## K2VI3F in Immm
HSE06 results
formation enthalpy: -1.82 eV/atom

## Mg4AgZn in I422
r²SCAN results
formation enthalpy: -0.11 eV/atom

## ordered Hf0.5Zr0.5Au3 in Pmm2, No. 25
r²SCAN results
formation enthalpy: -0.53 eV/atom

## BaSn2O2(OH)2 in P21/m
r²SCAN+rVV10 results
formation enthalpy: -1.76 eV/atom

## Fe(SCN)2 (iron(II) thiocyanate) in C2/m, No. 12
r²SCAN+rVV10 results
formation enthalpy: 0.11 eV/atom

## Cs2Mg3SiAs4 in C222, No. 21
r²SCAN+rVV10 results
formation enthalpy: -0.73 eV/atom

## chalcopyrite zinc silicon arsenide
B3LYP results
formation enthalpy: -0.27 eV/atom
experimental value: formation enthalpy -92.9 kJ/mol

## Hf4CuGa in I422, No. 97
r²SCAN-L results
formation enthalpy: -0.24 eV/atom

## GdBiCr2O8 in Imm2, No. 44
r²SCAN+U results
formation enthalpy: -2.19 eV/atom

## LaSc2N3 in P3, No. 143
r²SCAN results
formation enthalpy: -1.88 eV/atom

## La2Ni3P in Fmmm, No. 69
r²SCAN results
formation enthalpy: -0.71 eV/atom

## ZrNi2Sb2 in I4/mmm, No. 139
PBEsol results
formation enthalpy: -0.27 eV/atom

## KTlCuCl3 in Cmcm
r²SCAN+rVV10 results
formation enthalpy: -1.38 eV/atom

## NaSbN2 in I-42d, No. 122
r²SCAN+rVV10 results
formation enthalpy: 0.02 eV/atom

## KB5O7(OH)2 in P21/c, No. 14
r²SCAN results
formation enthalpy: -2.33 eV/atom

## Fr2KAm2Si4O14 in Cmmm
r²SCAN results
formation enthalpy: -2.81 eV/atom

## NbRhCo4 in F-43m, No. 216
TM results
formation enthalpy: -0.16 eV/atom

## ordered La2Ga2Se0.5S0.5 in C2/m, No. 12
r²SCAN results
formation enthalpy: -1.47 eV/atom

## spinel cadmium chromium selenide
PBEsol results
formation enthalpy: -0.50 eV/atom

## ordered Cs0.5K0.5Br in R-3m, No. 166
PET-MAD-S 1.6 (machine-learned potential) results
formation enthalpy: -2.10 eV/atom

## Mn3Fe2Si3 in P63/mcm, No. 193
r²SCAN results
formation enthalpy: -0.37 eV/atom

## B2 RuGa in Pm-3m
HSE06+D3 results
formation enthalpy: -0.52 eV/atom
experimental value: formation enthalpy -70.8 kJ/mol (by direct synthesis calorimetry)

## Cd3BeTe4 in P-43m, No. 215
r²SCAN+rVV10 results
formation enthalpy: -0.48 eV/atom

## Zn2NiCu in P4/mmm, No. 123
HSE06 results
remark: doubtful: it includes the strain energy of another functional's geometry
formation enthalpy: -0.17 eV/atom

## ZrV2O7 in Pa-3
r²SCAN results
formation enthalpy: -2.89 eV/atom

## ZrNbMoN5 in C2/m, No. 12
r²SCAN results
formation enthalpy: -0.92 eV/atom

## MnNi3 in C2/m, No. 12
r²SCAN results
formation enthalpy: -0.10 eV/atom

## Sr2H2BrI in P4mm
HSE06 results
formation enthalpy: -1.44 eV/atom

## Ag2Pb2Te3 in R-3m, No. 166
r²SCAN+rVV10 results
formation enthalpy: -0.30 eV/atom

## Sc2Zr7N10 in P63/mmc, No. 194
r²SCAN results
formation enthalpy: -1.86 eV/atom

## CsEuAsS3 in P21/c, No. 14
r²SCAN+rVV10 results
formation enthalpy: -1.38 eV/atom

## KBrCl2 in P63/mmc
PBEsol results
formation enthalpy: -1.13 eV/atom